MACE-MPA-0 (machine-learned potential) predicts that Mg3Sn3S4Se2 (space group P2/m) (1/1 SL) has a volume of 23.4 A^3/atom.
MACE-MPA-0 (machine-learned potential) predicts that NbWGe4 (niobium tungsten germanide) (space group P4/mmm) has a volume of 16.0 A^3/atom.
r²SCAN gives Rb2SnO2F2 (space group I4/mmm) a volume of 16.8 A^3/atom.
r²SCAN predicts that the Th-Co compound ThCo3 (space group R-3m) has a volume of 15.1 A^3/atom.
r²SCAN+rVV10 gives Na2RaSrAs2 (sodium radium strontium arsenide) (space group P4/nmm) a volume of 29.3 A^3/atom.
r²SCAN+U gives Ag3NiF6 (space group P-1) a volume of 13.3 A^3/atom.
r²SCAN+D3(BJ) gives zinc blende BeS a volume of 14.2 A^3/atom.
PBE predicts that silver subfluoride (Ag2F) (space group P-3m1) has a volume of 15.7 A^3/atom. Experimentally, Ag2F (P-3m1) has a volume of 14.56 Å³/atom (diffraction).
SCAN gives zinc blende AlP (space group F-43m) ((001)-plane biaxial strain: -4.5%) a volume of 19.4 A^3/atom.
r²SCAN predicts that CoAsTe (space group Pbca) has a volume of 18.3 A^3/atom.
r²SCAN+rVV10 gives InMoO4 (space group C2/m) a volume of 11.8 A^3/atom.
r²SCAN+U gives VBrF (space group I41md) a volume of 20.6 A^3/atom.
PBEsol predicts that half-Heusler TiNiSn (space group F-43m) (external pressure of 7.5 GPa) has a volume of 16.0 A^3/atom. When TiNiSn (F-43m) at ambient pressure is measured, the volume is 17.44 Å³/atom (diffraction).
PET-OMat-S+D3(BJ) (machine-learned potential) gives W2MoS5Se (space group Cm) a volume of 17.9 A^3/atom.
PBE predicts that Y2MgSi2 (yttrium magnesium silicide) (space group P4/mbm) has a volume of 21.7 A^3/atom.
rev-vdW-DF2 predicts that BN (space group Fmm2) ((010)-plane biaxial strain: +1%) has a volume of 9.2 A^3/atom. Experimentally, unstrained BN (F-43m) has a volume of 5.91 Å³/atom (diffraction).
PBE gives the Sr-Pb compound Sr5Pb3 (space group I4/mmm) a volume of 38.9 A^3/atom.
vdW-DF-cx predicts that zinc-blende CdSe (space group F-43m) has a volume of 28.8 A^3/atom. In experiments on CdSe (P63mc), the volume is 28.05 Å³/atom (diffraction).
r²SCAN predicts that CaRu3Rh3P4 (calcium ruthenium rhodium phosphide) (space group P-6m2) has a volume of 13.9 A^3/atom.
BLYP+D3 gives GaAl2Sb2As (space group I-4m2) a volume of 28.4 A^3/atom.
PBEsol predicts that antifluorite K2Se (space group Fm-3m) (at 2 GPa) has a volume of 33.2 A^3/atom. When K2Se (Fm-3m) at ambient pressure is measured, the volume is 37.69 Å³/atom (diffraction).
r²SCAN predicts that the Ra-Sr compound RaSr (space group Pm-3m) has a volume of 64.6 A^3/atom.
r²SCAN+rVV10 gives the Lu-Ir-Au compound Lu2IrAu (space group P4/mmm) a volume of 19.8 A^3/atom.
r²SCAN gives the Sr-Th-Al compound SrThAl4 (space group P6/mmm) a volume of 25.8 A^3/atom.